First-principles data

At the r²SCAN level, the dysprosium nickel phosphide DyNi4P2 (P4_2/mnm, tetragonal) shows a bulk modulus B_0 of 185 GPa. At the HISS level, ordered Hf0.5Ti0.5V3 (P2_1/m, monoclinic) (2 + 2 superlattice) shows a cell volume per atom of 14.8 Å3/atom. At the HSE06 level, C6H14N8O10S (C2/c, monoclinic) shows a calculated minimum direct energy gap of 4.52 eV and a calculated band-gap energy (incl. SOC) of 4.38 eV. According to r²SCAN, ErLiO12P4 (C2/c, monoclinic) (at 300 K) has a lattice thermal conductivity κ_L in the a direction of 2.9 W/(m K), a lattice thermal conductivity along the b axis of 2.4 W/(m K) and a κ_L,c of 2.4 W/(m K). At the r²SCAN level, the Ti 2p level in titanium oxide Ti6O (P-31m, trigonal) (reference: titanium, in space group 194) shows a core-level binding energy referenced to the Fermi level of 453.81 eV, a core-level binding energy shift of 0.01 eV, an initial-state contribution to the binding energy shift of -0.02 eV and a screening correction to the initial-state core-level shift of 0.03 eV. According to r²SCAN, VO2(B) (C2/m) has a spontaneous magnetization of 0.34 T, a magnitude of the spin polarisation P at the Fermi energy of 100 % and an energy gain of the FM state over the most stable alternative spin configuration of 10 meV per magnetic atom. According to r²SCAN, the a-HfTiO4/GaN interface (remark: a learned potential made the glass) has a density ρ of the insulating film of 6.182 g/cm^3 and a high-frequency dielectric constant of the insulator of 4.397. At the HSE06 + SOC level, CB electrons in perovskite CaO3Pb shows a maximum PF/τ at 300 K of 2.6 ×10¹⁰ W/(m K² s), a maximum PF/τ at 600 K of 7.4 ×10¹⁰ W/(m K² s) and a maximum PF/τ at 900 K of 13 ×10¹⁰ W/(m K² s). According to r2SCAN+rVV10, CsTe4 (P21/c) has a bulk-to-shear modulus ratio of 2.31, a longitudinal wave speed c_L of 2.30 km/s, a transverse sound velocity of 1.21 km/s, an average sound velocity of 1.35 km/s, a Debye temp. of 117 K and a minimum lattice thermal conductivity κ_min of 0.22 W/(m K). According to HSE06, the zinc tantalum nitride Zn2TaN3 (P31m, trigonal) has a net spin moment of 0.00 μB per atom. At the r²SCAN level, Zr2FeGa3 intermetallic (P6_3/mmc, hexagonal) shows a cell volume per atom of 16.5 Å3/atom. At the r²SCAN level, Ti3C2O (C2/m) shows a real part ε_1 of the complex permittivity for 633 nm light of 0.17 and an ε_2 at 633 nm of 6.0. According to r²SCAN, CuGaSTe (Cc, monoclinic) (at 300 K) has a phonon thermal conductivity (κ_ph) of 8.0 W/(m K), an isotopically pure lattice thermal conductivity of 8.1 W/(m K), a phonon thermal conductivity κ_ph in grains of size 100 nm of 3.4 W/(m K), a thermal diffusivity due to phonons of 4.7 mm²/s, a constant-volume heat capacity of 1.71 MJ/(m³ K) and a mode-heat-capacity-weighted average anharmonic linewidth as a percentage of frequency of 1.9. According to r2SCAN with HSE06 band edges, O vacancy in Li8Ta2O9 (P-1) (site 2i at 0.42 0.36 0.06) has a number of unpaired electrons (q = +2) of 0.00, a number of unpaired electrons (q = +1) of 1, a number of unpaired electrons (q = 0) of 0.00 and a number of unpaired electrons (q = -1) of 1. At the r²SCAN level, Cu2GeS2Se2Zn (Pmn2_1, orthorhombic) shows a frequency of the highest phonon mode of 374 cm-1, a highest LO phonon frequency at Γ of 374 cm-1, a mean phonon frequency of 182 cm-1, a θ_D (from mean phonon frequency) of 348 K, a largest gap in the vibrational density of states (VDOS) of 26 cm-1 and an E_ZPE of 33.8 meV/atom. According to r2SCAN shifted to the HSE06 gap, monoclinic BaCO3 (P2_1/m, monoclinic) has a refractive index for 589 nm light polarised at an angle of 50° to the a-axis of 1.54, a refractive index at 589 nm for light polarized along b of 1.70 and a 589 nm refractive index for polarization 30° off the c-axis of 1.71. Experimentally, BaCO3 (aragonite type, Pnma) has a refractive index of 1.62 (average over the principal directions). At the rev-vdW-DF2 level, NaScSeTe (I2_12_12_1, orthorhombic) (remark: doubtful: it includes the strain energy of another functional's geometry) shows an enthalpy of formation of -1.18 eV per atom. According to r2SCAN with HSE06 band edges, Be on the B site in AsB2P (P-4m2, tetragonal) has an ε(1-/0) − E_v of 0.06 eV and an E_c − ε(1-/0) of 1.75 eV. At the r²SCAN level, the titanium sulfide TiS (P-6m2, hexagonal) shows a Ti 3d PDOS at E_F (states/eV/Ti atom) of 0.28 and a S 3p PDOS at E_F (states/eV/S atom) of 0.004. At the r²SCAN level, RhIr intermetallic (R-3m, rhombohedral) shows a DOS(E_F) (with SOC) of 1.08 per eV per atom and a cohesive energy per atom with spin-orbit coupling (SOC) of 5.86 eV per atom. At the r2SCAN+rVV10 level, the silver lead chloride AgPb5Cl12 (C2/m, monoclinic) shows an enthalpy of formation of -1.23 eV per atom. According to r²SCAN, BNi4Si (Pnma, orthorhombic) has a bulk modulus B_0 of 236 GPa. At the r2SCAN+rVV10 shifted to the HSE06 gap level, OPaRbS2 (P2_1/m, monoclinic) shows a lowest photon energy with direct absorption coefficient α_dir ≥ 1 μm⁻¹ of 3.62 eV, a calculated E_onset − E_g of 0.15 eV, a lowest photon energy with direct absorption coefficient α_dir ≥ 10 μm⁻¹ of 3.70 eV, an absorption coefficient at 589 nm from direct transitions of 0.00 per μm and a photovoltaic efficiency limit of a 0.5 μm film from direct optical transitions of 0.9 %. At the GGA-PBEsol level, the iron germanide Fe3Ge (Fm-3m, cubic) (+1% biaxial strain in the (110) plane) shows a cell volume per atom of 11.3 Å3/atom. When unstrained Fe3Ge (P63/mmc) is measured, the volume is 12.21 Å³/atom (diffraction). At the r2SCAN-L level, MgSnSi2O6 (R3) (remark: doubtful: it includes the strain energy of another functional's geometry) shows an enthalpy of formation of -2.39 eV per atom. At the r²SCAN level, the niobium chromium silicide Nb2Cr3Si3 (Amm2, orthorhombic) shows an unscreened plasma frequency of 2.04 eV, an RMS Fermi velocity of 1.79 ×10⁵ m/s, a min. plasma freq. of 1.55 eV and a Drude plasma energy (maximum over directions) of 2.77 eV. At the HSE06 level, neutral O in an interstitial position in cadmium sulfide CdS (R3m, rhombohedral) (40-atom cell) shows a largest displacement of a host atom of 0.566 Å. According to r²SCAN, Hf4LiO39ScZr15 (010) (P1, triclinic) (remark: may be polar) has a γ_surf of 1.34 J/m². At the r²SCAN level, Hf2Ir3In2 (R-3m) shows a principal EFG component V_zz at the Hf site of 23.4 ×10²¹ V/m², an electric field gradient asymmetry η at the hafnium nucleus of 0.00, a Hf NQCC (absolute value) of 1904 MHz, a max. NQR freq. (Hf) of 408 MHz, a principal EFG component V_zz at the In site of -9.44 ×10²¹ V/m² and an electric field gradient asymmetry η at the indium nucleus of 0.00. According to LC-ωPBE, Po2RbSc (R-3m, rhombohedral) has a bulk modulus B_0 of 32 GPa. At the r2SCAN+rVV10 level, Br3GeRb (Pna2_1, orthorhombic) shows an enthalpy of formation of -1.19 eV per atom. According to HSE03, Co2NiAl intermetallic (P4/mmm, tetragonal) (-3% uniaxial strain along [110]) has a net spin moment of 0.87 μB per atom.